DFT results

## La5SnSb4 (I4/m)
r²SCAN+rVV10 results
volume per atom: 34.9 Å^3/atom

## 2H delafossite cuprous aluminate, neutral O vacancy (V(O)), oxygen chemical potential at its upper limit
DFT-r2SCAN results
energy of formation: 6.14 eV

## hexagonal gallium(III) sulfide, electrons
r²SCAN with spin–orbit coupling results
Seebeck coefficient at room temperature and a carrier concentration of 1e+18 cm⁻³: -334 μV/K
Seebeck coefficient at room temperature and a carrier concentration of 1e+19 cm⁻³: -152 μV/K
Seebeck coefficient at room temperature and a carrier concentration of 1e+20 cm⁻³: -51 μV/K
Seebeck coefficient at room temperature and a carrier concentration of 1e+21 cm⁻³: -44 μV/K

## PuAu2Zn3 (P6/mmm)
DFT-r2SCAN results
D(EF) with spin-orbit interaction: 0.77 per eV per atom

## YSc5N6 (C2/m)
DFT-r2SCAN results
CB effective mass me* at 34° from the a* direction: 0.24 m_0
electron effective mass along the b axis: 0.24 m_0
electron effective mass along a direction 34° from [001]: 0.28 m_0

## pyrite-type magnesium ditelluride (#205)
DFT-HSE06 results
calculated bandgap: 1.87 eV

## VRhPtPd (#99)
DFT-HSE06 results
mean density of states in a window of roughly ±0.4 eV centred on EF: 0.625 states/eV per atom

## AgCdGaTe3 (#20)
DFT-r2SCAN results
bulk modulus B: 44 GPa

## PbSnSe2 (P4/nmm)
GAM results
E_form: -0.38 eV/atom

## C22H25NO5S (#1)
r²SCAN+rVV10 results
avg. Bader charge (C): 0.24 e
avg. Bader charge (H): 0.07 e
avg. Bader charge (O): -1.17 e
avg. Bader charge (N): -1.29 e
avg. Bader charge (S): 0.13 e

## Ca2MgAu2 (#127)
DFT-r2SCAN results
interband part of Im ε(ω) at a photon energy of 0.5 eV: 59
interband part of Im ε(ω) at a photon energy of 0.75 eV: 32
interband part of Im ε(ω) at a photon energy of 1 eV: 23
interband part of Im ε(ω) at a photon energy of 1.25 eV: 25
interband part of Im ε(ω) at a photon energy of 1.5 eV: 23
interband part of Im ε(ω) at a photon energy of 2 eV: 9.5

## Ta3B4 (#71), uniaxially strained by +1.5% along [001]
DFT-r2SCAN results
volume per atom: 10.4 Å^3/atom
observed: unstrained Ta3B4 (Immm): volume = 10.30 Å³/atom (diffraction)